Simulation summary

GaNb3O9 in Pmc21 | r2SCAN+SOC | valence-band spin-splitting energy: 0.00 meV | CB spin splitting: 0.00 meV
Tl₂SiS₃ in P1̄, Pb atom occupying a Tl lattice site, site 2i at 0.31 0.26 0.61, in the growth that favours it most | r2SCAN+rVV10 with HSE06 band edges | formation energy for EF in the middle of the band gap: 0.24 eV
Mg₂HgZnTe₄ in R3m | r2SCAN+D3(BJ) | computed VBM–CBM gap: 1.02 eV
CaNiCuSi₂ in I4̄m2 | r2SCAN | interband ε2 at 3 eV: 12 | interband ε2 at 5 eV: 6.9
B-type Lu₂Si₂O₇ | r2SCAN | E_hull: 31 meV/atom | atomization energy per atom: 6.90 eV per atom | mass per unit volume: 6.78 g/cm^3 [experiment: Lu2Si2O7 (type C (monoclinic), C2/m): density = 6.1 g/cm³ (powder, X-ray density)]
Y4GeSb2Te in P2/m | r2SCAN+rVV10 | plasma energy: 1.99 eV | root mean square (RMS) electron velocity on the Fermi surface: 5.43 ×10⁵ m/s | λ × ρ0: 71.3 ×10⁻¹⁶ Ω m² | lowest plasma frequency ωp: 1.84 eV | maximum plasma frequency: 2.26 eV | best-axis ρλ: 62.9 ×10⁻¹⁶ Ω m²
NaAg(CN)₂ in C2/c | r2SCAN (remark: without LO-TO splitting) | maximum zone-center phonon frequency (no LO-TO splitting): 2221 1/cm
CsTaO3 in R-3 | HSE06 | cell volume per atom: 18.9 Å³/atom
Ag₂AlSnS₄ in I4̄ | r2SCAN | n(S 3p) per atom summed over filled states: 4.8 | mean energy of the filled sulfur 3p states measured from the Fermi level: -3.99 eV
YCo4Sn12 in Im-3 | r2SCAN | absolute local spin moment on Co including SOC: 0.70 Bohr magnetons
NiSc₂SiO₆ in R3̄ | HSE06 | mass per unit volume: 4.600 g/cm^3 | average nearest-neighbor distance ⟨dNN⟩: 1.866 Å | lattice constant a: 5.183 Å | cell length c: 12.70 Å | Sc–neighbour distance averaged over the 3 closest atoms: 2.041 Å
AgSnO(AsO4) in C2/c, Sn 3d core level, reference: white tin, in space group 141 | r2SCAN | core-level binding energy referenced to the VBM: 485.86 eV | core-level ΔEb: 0.96 eV | initial-state shift: -0.87 eV | screening contribution to the core-level shift: 1.84 eV
Bi₃AsS₆ in Cmc2₁ | r2SCAN | refractive index na (E ∥ a): 3.319 | refractive index for light polarized along the b axis: 3.315 | refractive index for light polarized along the c axis: 3.514
Na₂PtTeO₆ in P3̄1c | r2SCAN | cell volume per atom: 12.5 Å³/atom
CuAs₂O₆ in C2/m | r2SCAN | electron effective mass mn* (density of states): 6.2 mₑ | Nc at room temperature: 3.9e+20 cm⁻³ | energy offset of the next same-spin conduction band: 2.40 eV | mh*: 2.5 mₑ | m*_DOS,h: 5.7 mₑ | valence-band effective DOS at room temperature: 3.4e+20 cm⁻³
NdAu₃Al₇ in R3̄c, (0001) face, terminated by half a plane of Nd over 3 Al | r2SCAN | outward shift δz of outer Nd atoms with respect to mid-slab: -0.09 Å
marcasite-type FeSe2 in Pnnm, N on Se's site, in the growth that favours it most | r2SCAN with HSE06 band edges (remark: further charges may be stable) | E_f(q = +1, EF = E_VBM): 3.57 eV | E_f(q = 0, EF = E_VBM): 4.24 eV | E_f(q = -1, EF = E_VBM): 5.18 eV
MnCr2SnO6 in R3 | PBEsol | magnetic moment per atom: 0.10 μB/atom
half-Heusler ZrCoSb in F4̄3m | r2SCAN (remark: signs depend on the cell's orientation) | e14: -0.42 C/m2
hexagonal Be(0001)/cubic PdSb₂(111) | r2SCAN+rVV10 | minimum interfacial distance: 2.28 Å
VFe₂B₄ in Immm | r2SCAN | ⟨q_Bader⟩(V): 1.33 e | ⟨q_Bader⟩(Fe): 0.53 e | ⟨q_Bader⟩(B): -0.60 e
SrSi/Si(111) contact, with P segregated at the interface | r2SCAN | interfacial energy σ: 0.06 J m-2
Sr₅As₂P₆ in C2/m, free holes | r2SCAN+SOC (remark: The undoped crystal's own electrons and holes change the coefficient by 10 μV/K or more up to 10¹⁸ per cm³ at 900 K, and the second set's often at heavier doping and lower temperature too. Those values hang on the gap, and on giving electrons and holes the same relaxation time. r2SCAN usually makes a gap too narrow. HSE06 gives these bands a gap of 1.70 eV) | highest power factor normalised by the relaxation time at room temperature: 8.7 ×10¹⁰ W/(m K² s) | highest power factor normalised by the relaxation time at 600 K: 20 ×10¹⁰ W/(m K² s) | highest power factor normalised by the relaxation time at 900 K: 27 ×10¹⁰ W/(m K² s)
CaP₄ in P2₁/c | HSE06 | computed VBM–CBM gap: 1.12 eV
La3Bi5O12 in I-43m | r2SCAN | average volume of lanthanum atoms by Bader partitioning: 18.5 Å3 | average volume of bismuth atoms by Bader partitioning: 25.6 Å3 | average volume of oxygen atoms by Bader partitioning: 15.2 Å3
Mn₂(HPO₃)F₂ in Pnma | r2SCAN+U and HSE06 | low-frequency dielectric constant: 7.0
P41212 SiO2(001) on R-3m NaErS2(10-14) | r2SCAN+rVV10 with HSE06 band edges (remark: 4f levels left out) | valence-band edge of SiO₂ above that of NaErS₂: -3.70 eV | conduction-band edge of SiO₂ above that of NaErS₂: 0.72 eV
Sr₄Cu₃Mn₂O₄S₄ in Ibam, (010) face, terminated by half a plane of Cu₂O₂ over Sr₂MnS₂, CuO₂, Sr₂MnS₂, Cu₂O₂ and Sr₂MnS₂ | r2SCAN | sphere-integrated magnetic moment of the topmost manganese atoms: 3.47 Bohr magnetons
Cu₄TiS₄ in I4̄2m | r2SCAN | E_hull: 0.0 meV/atom | atomization energy per atom: 4.29 eV per atom | mass per unit volume: 4.62 g/cm^3
BiMn₃O₈ in P4₃32 | r2SCAN+U | average electron effective mass: 1.40 mₑ
C₁₀H₁₈O₄Sn₂ in P1̄ | r2SCAN+rVV10 | pressure derivative of the band gap: -63.9 meV/GPa | computed band gap volume deformation potential: 0.74 eV | computed slope of the minimum direct gap vs. ln(V/V0): 0.74 eV | bulk modulus of elasticity: 11.6 GPa
BeSe in P-3m1 | r2SCAN+rVV10 (remark: without LO-TO splitting) | maximum zone-center phonon frequency (no LO-TO splitting): 512 1/cm [experiment: BeSe (F-43m): highest zone-centre phonon = 501 cm⁻¹ (film, Raman scattering)]